With r2SCAN, we obtain for Hf7ZrO16 (P-1) (at 600 K) a lattice thermal conductivity κL of 4.9 W m⁻¹ K⁻¹, an isotopically pure lattice thermal conductivity of 4.9 W m⁻¹ K⁻¹, a κL at 100 nm grain size of 4.0 W m⁻¹ K⁻¹, a lattice contribution to the thermal diffusivity of 1.5 mm²/s, an isochoric volumetric heat capacity of 3.31 MJ/(m³ K) and an anharmonic phonon line width in % of frequency (heat-capacity-weighted average) of 3.2.
With r2SCAN, we obtain for Y3Sc5S8 (R-3m, #166) a mean net atomic charge of Y from Bader analysis of 1.73 e, a mean net atomic charge of Sc from Bader analysis of 1.62 e and a mean net atomic charge of S from Bader analysis of -1.66 e.
With HSE06, we obtain for a Hg antisite on the Ag site (HgAg) in AgCuHgGeS4 (I-4, #82) a trap level Et − Ev (1+/0) of 1.04 eV and a trap depth Ec − Et (1+/0) of 0.00 eV.
Calculations on BiP5 (P21/m) with r2SCAN yield an electric field gradient (EFG) Vzz at bismuth nuclei of -9.83 ×10²¹ V/m², a (Vxx − Vyy)/Vzz at the Bi site of 0.07, a magnitude of CQ(Bi) of 100 MHz and a highest Bi NQR frequency of 16.7 MHz.
With PBEsol, we obtain for rhombohedral BiFeO3 (R3c) (remark: in its own antiferromagnetic order) a net magnetization of 0.00 Bohr magnetons per atom. As measured, BiFeO3 (perovskite) has a saturation moment per atom of 0.01 μB (in a saturating field, 5 K, weak ferromagnetism of canted antiferromagnet, epitaxial film, SQUID magnetometry).
With HSE06, we obtain for LuAgI4 (P2/c, #13) a cell volume per atom of 44.7 A^3/atom.
Calculations on ZnIn2TeSe3 (P1, #1) with HSE06 with spin–orbit coupling yield an undoped Seebeck coefficient at 900 K in the density-of-states scattering model of -848 μV/K.
With r2SCAN, we obtain for ZrTiCo2 (Fm-3m, #225) a mean Bader basin volume V_Bader of Zr of 13.6 Å3, a mean Bader basin volume V_Bader of Ti of 10.7 Å3 and a mean Bader basin volume V_Bader of Co of 17.8 Å3.
With r2SCAN, we obtain for Sr4MgZn2 (R-3m, #166) a cell volume per atom of 35.6 A^3/atom.
Calculations on K2BaUF8 (I-4m2) with r²SCAN+U yield an electron DOS effective mass of 32 m0, an effective conduction band density of states (300 K) of 4.5e+21 per cm³, a separation between the lowest conduction band and the next one of the same spin of 0.00 eV, an energy distance to the bottom of the conduction band of opposite spin of 1.08 eV, a hole density-of-states effective mass of 29 m0 and an effective density of states at the valence band edge at room temperature of 3.9e+21 per cm³.
Calculations on LaRu2 (P63/mmc, #194) with r2SCAN yield a width of the hyperbolic frequency range of 0.00 eV and a mean ε2 over 800–2500 nm (interband only, no Drude term) of 63.
Calculations on Sr3As2 (Pnma) with r2SCAN yield a calculated Eg^dir of 0.83 eV.
Calculations on holes in Ba3GeO (Pnma) with r²SCAN with spin–orbit coupling (remark: The undoped crystal's own electrons and holes change the coefficient by 10 μV/K or more up to 10¹⁹ per cm³ at 600 K and up to 10²⁰ at 900 K, and the second set's often at heavier doping and lower temperature too. Those values hang on the gap, and on giving electrons and holes the same relaxation time. r2SCAN usually makes a gap too narrow. HSE06 gives these bands a gap of 0.57 eV) yield a 600 K Seebeck coefficient when doped to 1e+18 carriers per cubic centimeter of 212 μV/K, a 600 K Seebeck coefficient when doped to 1e+19 carriers per cubic centimeter of 451 μV/K, a 600 K Seebeck coefficient when doped to 1e+20 carriers per cubic centimeter of 275 μV/K and a 600 K Seebeck coefficient when doped to 1e+21 carriers per cubic centimeter of 108 μV/K.
With r2SCAN, we obtain for YPdBi (P63mc) an electric field gradient (EFG) Vzz at yttrium nuclei of 1.90 ×10²¹ V/m², a (Vxx − Vyy)/Vzz at the Y site of 0.00, an electric field gradient (EFG) Vzz at palladium nuclei of -1.96 ×10²¹ V/m², a (Vxx − Vyy)/Vzz at the Pd site of 0.00, a magnitude of CQ(Pd) of 31.3 MHz and a highest Pd NQR frequency of 9.39 MHz.
Calculations on AcPtSn2 (Cmcm) with r2SCAN yield a cell volume per atom of 26.6 A^3/atom.
Calculations on Ni20Ga3B6 (100) (Fm-3m, #225) (nonmagnetic calculation) with r2SCAN yield a surface energy per unit area of 2.47 J m-2.
With r²SCAN with HSE06 band edges, we obtain for N on Se's site in Cu3SbSe3 (Pnma) (site 4c at 0.01 0.25 0.36, in the growth that favours it most) a ΔEf(q = 0) with the Fermi energy at the VBM of 2.98 eV and a ΔEf(q = -1) with the Fermi energy at the VBM of 3.01 eV.
With r²SCAN+rVV10, we obtain for Na8As2Te (Immm, #71) a calculated band gap of 0.86 eV.
Calculations on Na4Yb2GeP4 (Cc, #9) with r2SCAN yield a density of states at the Fermi level of 0.40 per eV per atom.
Calculations on Nb5W4Al (P4/mmm, #123) with r2SCAN yield a total DOS at the Fermi energy calculated with SOC of 0.43 per eV per atom and a cohesive energy with SOC of 6.65 eV/atom.
With HSE06, we obtain for HfPd3 (Pm-3m, #221) a formation energy per atom of -1.04 eV/atom. In the lab, HfPd3 (P63/mmc) shows a formation enthalpy of -354 kJ/mol, or -0.9172 eV/atom (powder, direct synthesis calorimetry).
With r²SCAN+U, we obtain for Cu3MgMn4O12 (Im-3, #204) a net magnetization of 0.45 Bohr magnetons per atom.
Calculations on n-type carriers in C12H21N2NaS (P-1, #2) with r²SCAN with spin–orbit coupling (remark: The electrons are so heavy that they may hop rather than move in bands, which the calculation assumes) yield a 600 K Seebeck coefficient when doped to 1e+18 carriers per cubic centimeter of -738 μV/K, a 600 K Seebeck coefficient when doped to 1e+19 carriers per cubic centimeter of -540 μV/K, a 600 K Seebeck coefficient when doped to 1e+20 carriers per cubic centimeter of -341 μV/K and a 600 K Seebeck coefficient when doped to 1e+21 carriers per cubic centimeter of -139 μV/K.
Calculations on Al on Mg's site in MgZnO2 (P3m1) with r²SCAN with HSE06 band edges yield a trap level Et − Ev (1+/0) of 3.46 eV and a trap depth Ec − Et (1+/0) of 0.08 eV.
Calculations on Ti3VCrN5 (R3m, #160) with PBEsol yield a DOS within ~0.2 eV of EF of 0.484 states/eV per atom, a spin polarization near the Fermi level of 2.00 % and a largest atomic spin magnetic moment of 1.901 μ_B.
With r2SCAN, we obtain for the (201) surface of Mg2PdO4 (Cmmm) (ending in O over Mg2PdO2, from the bulk band edges) a surface ionization potential of 6.04 eV.
Calculations on InBi (Fm-3m, #225) with r²SCAN+rVV10 yield a mean net atomic charge of In from Bader analysis of 0.31 e and a mean net atomic charge of Bi from Bader analysis of -0.31 e.
With r²SCAN with spin–orbit coupling, we obtain for KCdCrF6 (P-31c) a Cr orbital magnetic moment (spin quantization axis along c) of -0.026 μ_B and an orbital moment μL of Cr with magnetisation parallel to [1 −1 0] of -0.026 μ_B.
With r2SCAN, we obtain for FeSbTe (P21/c, #14) a Fe-projected spin moment magnitude from a calculation with spin-orbit coupling of 1.52 μ_B.
With r2SCAN, we obtain for CuV(PO4)2 (P21/m, #11) a single-axis rms displacement u_rms (Cu, 298 K) of 0.095 Å, a single-axis rms displacement u_rms (V, 298 K) of 0.070 Å, a single-axis rms displacement u_rms (P, 298 K) of 0.071 Å and a single-axis rms displacement u_rms (O, 298 K) of 0.089 Å.
With r2SCAN, we obtain for V3Ru4Si (R-3m, #166) a shear elastic modulus of 123 GPa, a modulus of elasticity of 319 GPa, a ν of 0.30, a crystal density of 9.29 g/cm3, a bulk modulus (K) of 266 GPa and a universal anisotropy index (5G_V/GR + KV/KR − 6) of 0.04.
Calculations on Rb3TlNp3S8 (R-3m, #166) with r²SCAN+rVV10 yield a calculated Eg^dir of 0.61 eV.